Within r2SCAN, Co₂Fe₇Sc₃ in R-3m is found to have a net moment of 1.5 μB/atom. A Te-site vacancy in ZnCd₂Te₃ in Cc (4a site (0.14, 0.08, 0.38), most favorable growth conditions for the defect) was studied in r²SCAN+rVV10 with HSE06 band edges (remark: further charges may be stable), where its formation energy with Fermi level in mid gap equals 1.83 eV. Within PBEsol, Ga₄P₃Bi in R3m is found to have an energy of formation of -0.2 eV/atom. A complex of H at an interstitial site and substitutional As on the Si site in alpha-quartz SiO₂ in P3₂21 was studied in PBE0, where its transition level above valence band (0/-2) equals 7.37 eV. SnS on PtTeS was studied in r²SCAN+rVV10 with HSE06 band edges (remark: unreliable, as it has next to no gap; this method failed a lab check: barrier for holes), where its hole barrier from the lower sheet into the upper equals -0.686 eV. Within r²SCAN+D3(BJ), orthorhombic SiP is found to have a lattice constant a of 3.512 Å, a lattice constant b of 20.44 Å, a lattice constant c of 13.68 Å, a density of 2.397 g/cm³ and a mean distance to the nearest neighbour of 2.256 Å. When SiP (Cmc21) is measured, a = 3.526, b = 20.563, c = 13.666 Å (single crystal, 293 K, single-crystal X-ray diffraction, on the paper's own axes) and the density is 2.4 g/cm³ (powder). Pt₈Te in I4/mmm was studied in r2SCAN, where its nearest neighbours (Pt–Pt) equals 2.79 Å and its nearest neighbours (Pt–Te) equals 2.84 Å. MoRhB4 in Pmma was studied in r2SCAN, where its net moment equals 0.0 μB/atom.